[r2SCAN] K3CdGa8 [I-4m2]: formation energy = -0.18 eV/atom
[r2SCAN] RhMg [Pm-3m], on the lattice of RhAl: Drude plasma energy (mean over directions) = 7.858 eV, resistivity times mean free path, ρλ (mean over directions) = 7.169 10⁻¹⁶ Ω m²
[HSE06] KAgCa2Cl6 [R3]: calculated band gap = 5.22 eV
[r2SCAN] LiVN [P4/nmm]: formation energy = -0.68 eV/atom
[SevenNet-l3i5 (machine-learned potential)] CaZn2Sb2 [P-3m1], -1.5% biaxial strain in the (0001) plane: energy relative to the unstrained cell = 2.646 meV/atom, mean in-plane stress, positive in tension = -1.079 GPa
[r2SCAN] IrSe2 [P42/mnm]: volume = 20.7 Å³/atom [experimental value: IrSe2 (Pnma): volume = 19.35 Å³/atom (diffraction)]
[r2SCAN] Pd2BiTe [P-6m2], (11-22)-oriented surface: surface energy = 0.58 J/m2
[r2SCAN] B2 MgAu [Pm-3m]: electron-phonon coupling constant λ = 0.392, electrons' mean free path at 300 K = 16.03 nm
[r2SCAN] SrZrO3 [R-3c]: formation energy = -3.58 eV/atom [experimental value: SrZrO3 (Pnma): formation enthalpy = -422.6 kcal/mol (298 K)]
[PBE] MAX-phase Ti2CGa: density of states within about 0.2 eV of the Fermi level = 0.345 states/eV per atom
[r2SCAN] SrGeOS2 [P212121]: density = 3.44 g/cm³, energy above competing phases = -22 meV/atom, cohesive energy = 4.61 eV/atom [experimental value: SrGeOS2 (orthorhombic): density = 3.536 g/cm³ (calculated from X-ray cell)]
[HSE06] lithium borofluoride (LiBF4) [I41/amd]: calculated band gap = 11.58 eV
[PET-OMAD-S (machine-learned potential)] alpha-Ti [P63/mmc] (remark: without LO-TO splitting): highest zone-center phonon = 228 cm-1
[r2SCAN] Ti3Ga4 [P4/mbm]: density = 6.00 g/cm³, cohesive energy = 3.96 eV/atom, states at Fermi level = 0.486 per eV per atom
[PBE] hexagonal diamond elemental silicon [P63/mmc], -3% biaxial strain in the (10-10) plane: energy relative to the unstrained cell = 24.98 meV/atom, mean in-plane stress, positive in tension = -6.670 GPa
[LDA] cubic perovskite barium lithium fluoride: calculated smallest direct gap = 6.594 eV [experimental value: optical gap = 10.08 eV (single crystal, VUV absorption edge)]
[vdW-DF-cx] Hf3TaS3Se5 [Pm], ultrathin sheet, 1 layer: calculated band gap = 0.00 eV
[r2SCAN] calcium perchlorate (Ca(ClO4)2) [I-4m2]: magnetic moment = 0.00 μB/atom
[r²SCAN+U] chromic oxide (Cr2O3) [P6322]: density = 5.23 g/cm³, energy above competing phases = 149 meV/atom [experimental value: Cr2O3 (Fe2O3 type, R-3c): density = 5.215 g/cm³]
[r2SCAN] K2RuTaO6 [Fm-3m]: volume = 12.2 Å³/atom
[LDA] BaPbW2O8 [I-4]: electron effective mass = 1.05 m_e
[r²SCANh] ordered K0.75Li0.25NO3 [R3m], no spin: density = 2.06 g/cm³
[r2SCAN] K2Zr2O5 [C2/c]: density = 4.08 g/cm³, energy above competing phases = 20 meV/atom, cohesive energy = 6.09 eV/atom [experimental value: K2Zr2O5 (β, Pnna): density = 4.08 g/cm³ (single crystal, X-ray density)]
[r2SCAN] LiBeSi3N5 [P21], neutral vacant Si site (Va_Si), Si-rich: formation energy = 9.53 eV